How well do first-principles methods describe ZnBr2 (I41/acd)?

Density
- calculated, r2SCAN+rVV10: 4.36 g/cm³
- measured: 4.2 g/cm³ (298 K)
- measured: 4.22 g/cm³

Lattice constant c
- calculated, vdW-DF3-opt2: 21.94 Å
- calculated, DFT-LDA: 21.45 Å
- calculated, OFR2: 21.61 Å
- calculated, rev-vdW-DF2: 22.01 Å
- calculated, revPBE+D3: 21.96 Å
- calculated, optB86b-vdW: 21.96 Å
- calculated, vdW-DF2: 22.68 Å
- calculated, HSEsol: 21.2 Å
- calculated, optB88-vdW: 22.06 Å
- calculated, r2SCAN+D4: 21.79 Å
- calculated, DFT (PBEsol): 21.23 Å
- calculated, rVV10: 22.18 Å
- calculated, DFT (r2SCAN): 21.56 Å
- calculated, vdW-DF-cx: 21.79 Å
- measured: 21.8 Å
- measured: 21.773 Å (diffraction)

Cohesive energy
- calculated, DFT (r2SCAN): 2.41 eV/atom
- calculated, r2SCAN+rVV10: 2.56 eV/atom
- measured: 2.36 eV per atom (heats of formation)
- measured: 162.6 kcal/mol, or 2.35 eV per atom

Volume
- calculated, optB86b-vdW: 28.81 Å³/atom
- calculated, PBE+D3: 29.02 Å³/atom
- calculated, r2SCAN0: 31.26 Å³/atom
- calculated, LAK: 29.99 Å³/atom
- calculated, PET-OMATPES (a learned potential that was trained on r2SCAN), at its own relaxed structure and not DFT's: 31.02 Å³/atom
- calculated, HSE06+D3: 28.41 Å³/atom
- calculated, vdW-DF3-opt2: 28.53 Å³/atom
- calculated, DFT-LDA: 26.63 Å³/atom
- calculated, r2SCAN+D4: 29.42 Å³/atom
- calculated, PET-OMat (a learned potential that was trained on PBE), at its own relaxed structure and not DFT's: 36.84 Å³/atom
- calculated, optB88-vdW: 29.03 Å³/atom
- calculated, vdW-DF2: 32.11 Å³/atom
- calculated, DFT (r2SCAN): 31.24 Å³/atom
- calculated, DFT (PBEsol): 31.07 Å³/atom
- measured: 29.42 Å³/atom (diffraction)

Lattice constant a
- calculated, HSEsol: 11.98 Å
- calculated, DFT (r2SCAN): 11.79 Å
- calculated, SCAN: 11.63 Å
- calculated, r2SCAN0: 11.8 Å
- calculated, DFT-LDA: 10.92 Å
- calculated, DFT (PBEsol): 11.85 Å
- calculated, optB86b-vdW: 11.22 Å
- calculated, r2SCAN-L: 11.65 Å
- calculated, vdW-DF-cx: 11.3 Å
- calculated, LAK: 11.4 Å
- calculated, PBE+D3: 11.27 Å
- calculated, r2SCANh: 11.8 Å
- calculated, OFR2: 11.32 Å
- calculated, r2SCAN+D4: 11.39 Å
- measured: 11.389 Å (diffraction)
- measured: 11.434 Å

Formation energy
- calculated, DFT-LDA: -0.834 eV/atom
- calculated, r2SCAN+D3: -1.012 eV/atom
- calculated, optB88-vdW: -0.897 eV/atom
- calculated, r2SCAN0: -1.16 eV/atom
- calculated, vdW-DF3-opt2: -0.868 eV/atom
- calculated, DFT (PBEsol): -0.861 eV/atom
- calculated, AM05: -0.871 eV/atom
- calculated, MS2: -0.869 eV/atom
- calculated, r2SCAN+D4: -1.027 eV/atom
- calculated, PET-OMat (a learned potential that was trained on PBE), at its own relaxed structure and not DFT's: -0.92 eV/atom
- calculated, MACE-MPA-0 (a learned potential that was trained on PBE), at its own relaxed structure and not DFT's: -0.91 eV/atom
- calculated, HSE06+D3: -0.999 eV/atom
- calculated, vdW-DF-cx: -0.853 eV/atom
- calculated, DFT (r2SCAN): -1.045 eV/atom
- measured: -328.7 kJ/mol, or -1.136 eV/atom (formation enthalpy, 298 K)